1. NaLiPdO2 in Imm2: r²SCAN shifted to the HSE06 gap lowest photon energy with direct absorption coefficient α_dir ≥ 1 μm⁻¹ 3.82 eV, calculated onset energy in excess of the band gap Eg 0.68 eV, lowest photon energy with direct absorption coefficient α_dir ≥ 10 μm⁻¹ 3.90 eV, α_dir(589 nm) 0.00 per μm, photovoltaic efficiency limit of a 0.5 μm film from direct optical transitions 0.2 %
2. trigonal Bi2PdRh in P-3m1, no. 164: r²SCAN PDOS(EF) of rhodium 4d orbitals per eV per atom of Rh 0.72, PDOS(EF) of palladium 4d orbitals per eV per atom of Pd 0.33, PDOS(EF) of bismuth 6s orbitals per eV per atom of Bi 0.084, PDOS(EF) of bismuth 6p orbitals per eV per atom of Bi 0.47
3. monoclinic PuPdI6 in C2/m, no. 12: r²SCAN+rVV10 electron effective mass 4.50 m₀
4. BaSbTeO6 in P312: r²SCAN magnitude of the Sb quadrupole coupling constant 40.1 MHz, highest zero-field quadrupole resonance frequency of the Sb nuclei 12.0 MHz, Vzz(Te) 2.71 ×10²¹ V/m², Te-site field-gradient asymmetry parameter 0.00, Vzz(O) 9.51 ×10²¹ V/m², O-site field-gradient asymmetry parameter 0.74
5. rhombohedral InBiTe2 in R-3m, no. 166: r²SCAN+rVV10 magnetic moment per atom 0.00 μB/atom
6. orthorhombic VAg3S4 in Pmn21, no. 31, mobile electrons: r²SCAN + spin-orbit coupling (remark: The undoped crystal's own electrons and holes change the coefficient by 10 μV/K or more up to 10¹⁸ per cm³ at 600 K and up to 10¹⁹ at 900 K, and the second set's often at heavier doping and lower temperature too. Those values, of which some even have their sign reversed, hang on the gap, and on giving electrons and holes the same relaxation time. r2SCAN usually makes a gap too narrow. HSE06 gives these bands a gap of 1.38 eV) Seebeck coefficient S at T = 900 K and doping concentration 1e+18 cm⁻³ 172 μV K⁻¹, Seebeck coefficient S at T = 900 K and doping concentration 1e+19 cm⁻³ -318 μV K⁻¹, Seebeck coefficient S at T = 900 K and doping concentration 1e+20 cm⁻³ -391 μV K⁻¹, Seebeck coefficient S at T = 900 K and doping concentration 1e+21 cm⁻³ -196 μV K⁻¹
7. B1 cerium antimonide: r²SCAN bulk modulus K 52 GPa [lab value: bulk modulus 71.5 GPa (powder, high-pressure X-ray diffraction)]
8. rhombohedral MgCa4Te5 in R-3m, no. 166, at 300 K: r²SCAN+rVV10 lattice thermal conductivity 3.8 W/(m·K), κ_lat without phonon-isotope scattering 3.9 W/(m·K), lattice thermal conductivity at a grain size of 100 nm 2.7 W/(m·K), thermal diffusivity of the lattice 2.9 mm²/s, CV per unit volume 1.30 MJ/(m³ K), specific-heat-weighted anharmonic phonon linewidth in percent of frequency 2.6
9. GaSb (gallium antimonide), -1.5% biaxial strain in the (110) plane: MGGAC calculated smallest direct gap 1.619 eV [lab value: unstrained GaSb (F-43m): band gap 0.67 eV (direct)]
10. hexagonal NbAgS2 in P63/mmc, no. 194: r²SCAN bulk modulus K 98 GPa
11. melt-quenched amorphous Ge35Te46Se19: r²SCAN+rVV10 (remark: a learned potential made the glass; this method failed its lab check; its conductivities tend to be low) κAF(100 K) 0.126 W/(m·K), κAF(150 K) 0.131 W/(m·K), κAF(200 K) 0.134 W/(m·K), κAF(250 K) 0.135 W/(m·K), κAF(400 K) 0.136 W/(m·K), κAF(500 K) 0.136 W/(m·K)
12. hexagonal Al3Dy in P63/mmc, no. 194: r²SCAN bulk modulus K 81 GPa
13. hexagonal CaAl2O4 (monocalcium aluminate) in P63, no. 173, hole carriers: r²SCAN + spin-orbit coupling Seebeck coefficient S at T = 600 K and doping concentration 1e+18 cm⁻³ 735 μV K⁻¹, Seebeck coefficient S at T = 600 K and doping concentration 1e+19 cm⁻³ 537 μV K⁻¹, Seebeck coefficient S at T = 600 K and doping concentration 1e+20 cm⁻³ 339 μV K⁻¹, Seebeck coefficient S at T = 600 K and doping concentration 1e+21 cm⁻³ 149 μV K⁻¹
14. CsRb2F3 in Immm: r²SCAN + spin-orbit coupling Eg (r2SCAN+SOC) 6.10 eV
15. tetragonal PtFe2Cr in I4/mmm, no. 139: r²SCAN PDOS(EF) of chromium 3d orbitals per eV per atom of Cr 0.45, PDOS(EF) of iron 3d orbitals per eV per atom of Fe 0.54, PDOS(EF) of platinum 5d orbitals per eV per atom of Pt 0.14
16. orthorhombic ordered Mg0.25Zn0.75O in Pmn21, no. 31: r²SCAN root-mean-square displacement of magnesium atoms along a at 298 K 0.080 Å, rms vibrational amplitude of Mg in the b direction at 298 K 0.081 Å, square root of the c-axis mean-square displacement (MSD) of Mg at 298 K 0.088 Å, root-mean-square displacement of zinc atoms along a at 298 K 0.084 Å, rms vibrational amplitude of Zn in the b direction at 298 K 0.084 Å, square root of the c-axis mean-square displacement (MSD) of Zn at 298 K 0.089 Å
17. rhombohedral AgPtPd2Sc4 in R-3m, no. 166: r²SCAN 3d orbital population per Sc atom (occupied states) 1.8, EF-referenced center of mass of the occupied Sc 3d partial DOS -2.42 eV, 4d orbital population per Pd atom (occupied states) 9.3, EF-referenced center of mass of the occupied Pd 4d partial DOS -3.56 eV, 5d orbital population per Pt atom (occupied states) 9.0, EF-referenced center of mass of the occupied Pt 5d partial DOS -3.99 eV
18. Ru2Ge3 in R-3c, +1% biaxial strain in the (10-10) plane: GGA-PBEsol cell volume per atom 16.9 Å³/atom [lab value: unstrained Ru2Ge3 (Pbcn): volume 14.68 Å³/atom (diffraction)]
19. Heusler FeCo2Ge(111) in Fm-3m, no. 225: r²SCAN surface energy 2.36 J m⁻²
20. tetragonal PbCs2Cl2At2 in I4/mmm, no. 139: PET-MAD-S 1.6 (machine-learned potential) (remark: without LO-TO splitting) highest phonon wavenumber at q = 0 (without LO–TO splitting) 125 1/cm
21. La2Sc4Sn3O2 in I4/mmm: r²SCAN Re εr at 633 nm wavelength 6.0, imaginary part of the relative permittivity at 633 nm 14
22. tetragonal AgTi2 in I4/mmm, no. 139: r²SCAN ε″ (interband, 3 eV) 12, ε″ (interband, 5 eV) 5.6
23. I41/amd NbBO4(100) on I-42d CuInS2(101): r²SCAN+rVV10 interface separation energy 0.547 J m⁻², shortest distance across the interface 2.19 Å, interface dipole Δ -0.0227 eV
24. tetragonal ordered Hf0.25Zr0.75VGe in I4mm, no. 107: PET-MAD-S 1.6 (machine-learned potential) (remark: without LO-TO splitting) highest phonon wavenumber at q = 0 (without LO–TO splitting) 298 1/cm
25. rhombohedral Y3C2(0001) in R-3m, no. 166, outermost layer Y, subsurface C: r²SCAN+rVV10 surface energy 0.65 J m⁻²
26. orthorhombic GeS(001) on an orthorhombic Si2N2O(110) substrate: r²SCAN+rVV10 interface separation energy 0.974 J m⁻², shortest distance across the interface 1.84 Å, interface dipole Δ -0.869 eV
27. tetragonal CrLi6O5Br in I-4m2, no. 119: r²SCAN+U μ0M 0.078 T
28. monoclinic Sn7In2Ba2 in C2/m, no. 12: r²SCAN Vzz(Ba) -2.19 ×10²¹ V/m², Ba-site field-gradient asymmetry parameter 0.43, magnitude of the Ba quadrupole coupling constant 12.5 MHz, highest zero-field quadrupole resonance frequency of the Ba nuclei 6.45 MHz, Vzz(In) 10.6 ×10²¹ V/m², In-site field-gradient asymmetry parameter 0.40
29. Ba2PdAu in P21/m: r²SCAN Fermi-level DOS including spin-orbit effects 0.62 per eV per atom
30. monoclinic ordered Ga0.25Al0.75N in Cm, no. 8, Si substitutional on Al (Si_Al), site 2a at 0.5 0 0.5: DD-RSH-CAM (+/0) thermodynamic transition level above the valence band edge 5.60 eV, (+/0) thermodynamic transition level below the conduction band edge 0.05 eV
31. monoclinic InGaZnO4 (IGZO) in P2/m, no. 10, N–vacancy defect pair (N_O–V_O), an ordered alloy: HSE06 total spin moment for q = +2 1 Bohr magnetons, total spin moment for q = +1 0 Bohr magnetons, total spin moment for q = -1 0 Bohr magnetons
32. tetragonal AlTaMn2 in P4/mmm, no. 123: r²SCAN Vzz(Mn) -3.35 ×10²¹ V/m², Mn-site field-gradient asymmetry parameter 0.78, magnitude of the Mn quadrupole coupling constant 26.7 MHz, highest zero-field quadrupole resonance frequency of the Mn nuclei 7.32 MHz, Vzz(Ta) -7.92 ×10²¹ V/m², Ta-site field-gradient asymmetry parameter 0.00